CsFe2PuCl8 in C2; r²SCAN+U+rVV10; total magnetic moment per atom: 0.2 μ_B/atom
SbAs3Te6 in No. 11; r²SCAN+rVV10; total magnetic moment per atom: 0.0 μ_B/atom
Ti-Mg compound Ti3Mg2 in No. 166, -0.8% biaxial strain in the (0001) plane; LDA (VWN); total magnetic moment per atom: 0.3 μ_B/atom
Ti3Mn4Co5Ge4 in R3m; r2SCAN meta-GGA; total magnetic moment per atom: 0.3 μ_B/atom
Cs2PuF6 in P-3m1; r²SCAN+U; total magnetic moment per atom: 0.4 μ_B/atom
Mn-Fe-Pd-Ni compound Mn2Fe2PdNi in No. 10; DFT (PBEsol) (remark: doubtful); total magnetic moment per atom: 0.0 μ_B/atom
Ta2CoNiIr2Zn2 in P-4m2; r2SCAN meta-GGA; total magnetic moment per atom: 0.0 μ_B/atom
Ta7Fe6B8 (tantalum iron boride) in No. 175; r2SCAN meta-GGA; total magnetic moment per atom: 0.0 μ_B/atom
NiAlF5 (nickel aluminum fluoride) in No. 71; r²SCAN+U; total magnetic moment per atom: 0.0 μ_B/atom
Ac4NiGa3O12 in I4/mmm; r²SCAN+U; total magnetic moment per atom: 0.0 μ_B/atom
La-Co-In compound La8Co2In3 in No. 31; r2SCAN meta-GGA; total magnetic moment per atom: 0.0 μ_B/atom
CdCl2-type ferrous chloride; r²SCANh (remark: in its own antiferromagnetic order); total magnetic moment per atom: 0.0 μ_B/atom [experimental value: saturation moment per atom = 1.467 μB (single crystal, in a saturating field, 4.2 K, saturation magnetisation above the metamagnetic transition)]